{"formula": "ZrLa₂N₂Se₂", "sg": "I4/mmm", "xc": "r2SCAN", "distance to the next valence band [eV]": 0.00}
{"formula": "TaGe₂", "sg": "Fddd", "measured": "TaGe2 (P6222): volume 15.79 Å³/atom (diffraction)", "xc": "GAM", "remark": "doubtful: it relaxed to a cell whose proportions differ from the given one's by over 8%", "volume [Å³ per atom]": 16}
{"formula": "NbTiSr₂O₆", "sg": "P4/mmm", "xc": "r²SCAN+U", "net moment [μB per atom]": 0.0}
{"formula": "HfSe₃(001) on top of monoclinic BiVO₄(010)", "xc": "r²SCAN+rVV10", "work of separation [J/m²]": 0.344, "shortest distance across [Å]": 3.11, "interface dipole [eV]": -0.468}
{"formula": "ordered Ga₀.₂₅Al₀.₇₅P₀.₅As₀.₅", "sg": "R3m", "xc": "SevenNet-0 (machine-learned potential)", "lowest optical phonon at the zone centre (negative if imaginary) [cm⁻¹]": 62.28}
{"formula": "IrNiLa₂O₆", "sg": "P-1", "xc": "r²SCAN+U shifted to the HSE06 gap", "refractive index at 589 nm (at 47° from c)": 2.14, "refractive index at 589 nm (at 61° from b)": 2.39, "refractive index at 589 nm (at 28° from a)": 2.54}
{"formula": "La₂Y₂CBi₂", "sg": "I4/mmm", "xc": "r²SCAN+rVV10", "interband ε2 (0.5 eV)": 38, "interband ε2 (0.75 eV)": 18, "interband ε2 (1 eV)": 11, "interband ε2 (1.25 eV)": 8.9, "interband ε2 (1.5 eV)": 7.4, "interband ε2 (2 eV)": 8.0}
{"formula": "InTi₄C₂S", "sg": "P-6m2", "xc": "r2SCAN", "bulk modulus [GPa]": 156}
{"formula": "Cr₂V₃B₆", "sg": "Cmmm", "xc": "r2SCAN", "shear modulus [GPa]": 243, "Young's modulus [GPa]": 575, "Poisson ratio": 0.18, "density [g/cm³]": 5.82, "hydrostatic bulk modulus [GPa]": 302, "universal anisotropy index": 0.07}
{"formula": "NbGe₇C₈", "sg": "P3m1", "xc": "r2SCAN", "density [g/cm³]": 5.909, "mean distance to the nearest neighbour [Å]": 1.989, "lattice constant a [Å]": 3.243, "lattice constant c [Å]": 21.52, "mean distance from the Ge site to its 4 nearest neighbours [Å]": 1.985}
{"formula": "Fe₂Cu₄Y₂Sr₄O₁₅", "sg": "Fmmm", "xc": "r²SCAN+U", "energy above hull [meV/atom]": 36, "density [g/cm³]": 5.71}
{"formula": "Zr8N7", "sg": "C2/m", "case": "(221) surface", "xc": "r2SCAN", "surface energy [J/m²]": 1.6}